Computed values

## In5Sn3 (Cmcm, orthorhombic)
a learned potential, harmonic, on a structure that the potential relaxed and DFT didn't results
lowest optical phonon at Γ (negative if imaginary) by a learned potential: 11 cm⁻¹
highest phonon at Γ without the LO shift by a learned potential: 189 cm⁻¹
lowest phonon among the waves that double the cell (negative if imaginary) by a learned potential: -1 cm⁻¹
top of the phonon spectrum by a learned potential: 190 cm⁻¹

## ZnTe, at p = 1.5 GPa
GLLB-SC results
hole mass (harmonic mean over directions): 0.217 m_e
experiment: ZnTe (zincblende, F-43m) at ambient pressure: hole mass = 0.65 m_e

## hcp Hf (P63/mmc), at 4.5 GPa
PBEsol results
lattice constant a: 3.115 Å
lattice constant c: 4.942 Å
density: 14.28 g/cm³
mean distance to the nearest neighbour: 3.056 Å
shortest distance from Hf to its first shell of neighbours: 3.056 Å
longest distance from Hf to its first shell of neighbours: 3.115 Å
experiment: Hf (α, hcp, P63/mmc) at ambient pressure: a = 3.188, c = 5.042 Å (273 K); Hf (α, hexagonal, P63/mmc) at ambient pressure: density = 13.31 g/cm³ (293 K)

## Mo4PtB4 (P2221, orthorhombic)
PBE results
magnetic moment: 0.00 μB/atom

## CaCd2Sb2 (P-3m1, trigonal)
Slack's formula on r2SCAN+rVV10's elastic constants results
lattice thermal conductivity at 300 K by Slack's formula: 3.8 W/(m K)
experiment: thermal conductivity = 1.06 W/(m K) (295 K, less the electrons' part, measured total less a negligible Wiedemann-Franz part)

## PdSO4 (C2/c, monoclinic)
r²SCAN results
magnetic moment: 0.00 μB/atom

## Zn2Sn2GeO8 (C2/m, monoclinic)
TPSS results
remark: doubtful
hole mass (harmonic mean over directions): 1.974 m_e

## Na6MgSe3S (P63mc, hexagonal)
r2SCAN+rVV10 results
formation energy: -1.31 eV/atom

## zinc-blende CdSe, uniaxial strain ε = -2.4% along [001]
PW91 results
volume: 29.6 Å³/atom
experiment: unstrained CdSe (P63mc): volume = 28.05 Å³/atom (diffraction)

## YReB2 (Pnma, orthorhombic), wavelength: 633, thickness: 10
r²SCAN results
reflectance at 633 nm: 52 %
plasmonic quality −ε1/ε2 at 633 nm: 0.00
lightness L*: 76
redness a*: 2
yellowness b*: 3
chroma C*: 3

## Na2WO4 (Fddd, orthorhombic)
PBE results
density: 4.35 g/cm³
energy above competing phases: 23 meV/atom
cohesive energy: 5.44 eV/atom

## Li4NbS2Cl3 (P-6m2, hexagonal)
HSE06+D3 results
calculated band gap: 1.70 eV

## ZnAl2S4 (I-42m)
r²SCAN results
calculated band gap: 3.48 eV
experiment: ZnAl2S4 (layered hexagonal): band gap = 4.36 eV

## 350 °C-annealed GaSb with an AlSb content of 40% and zinc doping of 10^19.33 cm⁻³ (growth conditions: 700 °C, anion share 0, 10^−3 bar hydrogen)
VASP (PBEsol with hybrid band edges) results
remark: in holes, at the solubility limit
log10 of the doping limit per cm³: 19.85

## HgMgSeTe (Pmm2, orthorhombic)
PET-OMAD-S (machine-learned potential) results
lowest optical phonon at the zone centre (negative if imaginary): 23.12 cm⁻¹

## chalcopyrite AgGaSe2 (I-42d, tetragonal)
a calculation of effective masses (r2SCAN on HSE06's structure, without spin-orbit coupling) results
mean hole mass: 0.61 mₑ
density-of-states mass of the electrons: 0.10 mₑ
electron mass in the lightest direction: 0.10 mₑ
electron mass in the heaviest direction: 0.12 mₑ
electrons' distance to the next band at their edge: 2.02 eV
density-of-states mass of the holes: 0.73 mₑ

## RePd(10-11) surface (P-6m2, hexagonal)
r2SCAN+rVV10 results
surface energy: 2.98 J/m2

## ScAlO3 perovskite
HSE06 results
calculated band gap: 6.60 eV

## rock-salt BaS
PBEsol results
volume: 31.9 Å³/atom
experiment: volume = 32.58 Å³/atom (diffraction)

## MnZr2MoB8 (Pmmm, orthorhombic)
PET-OMat-S (machine-learned potential) results
shear modulus (Hill average): 189.9 GPa
Young's modulus (Hill average): 454.1 GPa
Poisson's ratio (Hill average): 0.195
longitudinal speed of sound in a polycrystal: 8.945 km/s
transverse speed of sound in a polycrystal: 5.505 km/s
elastic Debye temperature: 860.9 K

## Li2SnI6 (P-31m, trigonal)
r2SCAN+rVV10 results
density-of-states mass of the electrons: 0.82 mₑ
electron mass in the lightest direction: 0.51 mₑ
electron mass in the heaviest direction: 0.57 mₑ
electrons' distance to the next band at their edge: 4.03 eV
density-of-states mass of the holes: 5.84 mₑ
hole mass in the lightest direction: 1.17 mₑ

## YCuAl2 (Cmcm, orthorhombic)
r2SCAN, for the best-conducting or the mean polarisation results
remark: above a zero of ε1 at 0.57 eV that is too damped to count
energy of the lowest plasmon for the best-conducting or the mean polarisation: 14.57 eV

## TlV5Se8 (Cm, monoclinic)
r²SCAN results
net moment per magnetic atom with spins free to turn: 2.00 μB

## Y2Be3Si6O18 (P6/mcc)
r²SCAN results
electronic permittivity: 2.51
lowest optical vibration at Γ: 71 cm⁻¹
highest vibration at Γ, with the longitudinal shift: 1231 cm⁻¹